Computed values

Within r²SCAN, tetragonal RbTaO3 is found to have a volume per atom of 13.3 Å³/atom. Experimentally, RbTaO3 (C2/m) has a volume of 16.53 Å³/atom (diffraction).